First-principles data

| Crystal | Symmetry | Case | Functional | Remark | Result | measured |
|---|---|---|---|---|---|---|
| GaNaK2As2 | Ibam | - | HSE06+D3 | - | average volume per atom 25 Å³ per atom | volume 27.31 Å³/atom (diffraction) |
| RhYF7 | P21/c | - | r2SCAN | - | elastic shear modulus 33.7 GPa; Young's modulus (Y) 84.1 GPa; Poisson coefficient 0.25; mass per unit volume 4.32 g cm⁻³; bulk modulus B 53.1 GPa; A_U 2.1 | - |
| RhRu3Y4 | P4/mmm | Ag substituting for Ru (site 2 of 3), 1/12 substitution | r2SCAN | - | average DOS within approximately ±0.4 eV of the Fermi level 0.568 states/eV per atom | - |
| TaBiCa2O6 | R-3 | - | HSE06 | - | computed minimum direct energy gap 3.43 eV; computed band gap in the presence of spin-orbit coupling 2.97 eV; computed smallest same-k valence-to-conduction gap with SOC 2.97 eV | - |
| CsTlGa2Br8 | R-3 | - | r2SCAN+rVV10 | - | conduction-band effective mass 0.55 m_e | - |
| GaNdBaO4 | P212121 | - | HSE06 | 4f levels left out | computed minimum direct energy gap 5.53 eV; computed band gap in the presence of spin-orbit coupling 5.49 eV | - |
| Bi4Ag3S8 | C2/m | - | r2SCAN | - | ρ × λ (worst axis) 49.1 ×10⁻¹⁶ Ω m² | - |
| ScPt3 (100) with a hexagonal NbN (10-10) overlayer | - | - | r2SCAN+rVV10 | - | ideal work of separation 3.31 J m⁻²; closest atomic contact across the interface 2.04 Å; contact potential V_c 0.803 eV | - |
| trinickel tetrasulfide | Fd-3m | (100) surface, Ni2S4 termination above Ni | r2SCAN | - | electron work function 5.6 eV | - |
| Magnéli phase V7O13 | - | - | r2SCAN+U | - | maximum on-site magnetic moment 1.35 μB; saturation magnetic polarisation J_s 0.52 T; absolute value of the spin polarization at E_F 100 %; min(E_non-FM) − E_FM 5 meV per magnetic atom | - |
| 1L-ZrS3/1L-phosphorene | - | - | r2SCAN+rVV10 | - | interfacial binding energy (E_b) 17.13 meV/Å²; van der Waals gap 3.442 Å; interface dipole Δ -0.075 eV | - |
| caesium manganese chloride | R-3m | - | r2SCAN+U+rVV10 | - | antiferromagnetic-to-paramagnetic transition temperature 57 K; magnetic transition temperature (MFA) 108 K; T_CW -115 K; total magnon bandwidth W_mag 12 meV; maximum magnon velocity 4.7 km/s; minimum spin-wave velocity 3.1 km/s | Néel temperature 67 K (CsMnCl3 I (rhombohedral, 9-layer), neutron diffraction), Curie-Weiss temperature -145 K (trigonal) |
| PdMnYSi2 | I-4m2 | (100) surface, 8.0 Å thick layer | HSE06 | - | electron work function 4.2 eV | - |
| VMg4SbAs6 | Cm | - | PET-OMAD-S (machine-learned potential) | without LO-TO splitting | highest-frequency Γ mode without LO–TO splitting 355 cm⁻¹ | - |
| Rh2Si | Pnma | - | r2SCAN | - | formation enthalpy -0.7 eV atom⁻¹ | - |
| rock-salt neodymium monoantimonide | - | - | r2SCAN+rVV10 | - | formation enthalpy -1.4 eV atom⁻¹ | formation enthalpy -58.8 kcal/mol (NaCl type) |
| Al3GaP4 | P-43m | P self-interstitial, under the most favorable growth conditions for the defect | r2SCAN with HSE06 band edges | - | defect formation energy of the +3 charge state for E_F at the valence band edge 2.18 eV; defect formation energy of the +2 charge state for E_F at the valence band edge 2.48 eV; defect formation energy of the 0 charge state for E_F at the valence band edge 3.75 eV; defect formation energy of the -1 charge state for E_F at the valence band edge 5.08 eV | - |
| Bi2PdMg | Pmn21 | - | r2SCAN+rVV10 | - | formation enthalpy -0.3 eV atom⁻¹ | - |
| Sr5SeS4 | C2/m | - | r2SCAN | - | E_g (r2SCAN, no SOC) 2.78 eV | - |
| PuFeLi2O6 | R3 | - | r2SCAN+U | - | magnitude of m_s(Fe) with SOC 3.92 μB; magnitude of m_s(Pu) with SOC 1.32 μB; total m_s (with SOC) 5.94 μB per formula unit | - |
| HfBi2CaO6 | R3 | biaxially strained by -3.6% in the (0001) plane | GW (G0W0@r2SCAN) | - | computed band gap 4.4 eV | - |
| BiNa2S2 | P-1 | - | HSE06 | - | computed band gap 1.8 eV | - |
| amorphous tellurium-oxygen (33.3 at.% Te and 66.7 at.% O) | - | W substituting for Te, average over sites | HSE06 | this method missed its lab check; a learned potential made the glass; only 3 of 6 sites gave a value | vertical trap level above the valence band edge for q = +2 → +1 3.68 eV; +2 → +1 charge transition level below the conduction band bottom, atoms fixed in the relaxed structure of charge state +2 0.24 eV | - |
| OsYH6 | R-3m | - | PBEsol | - | magnetic moment per atom 0.1 Bohr magnetons per atom | - |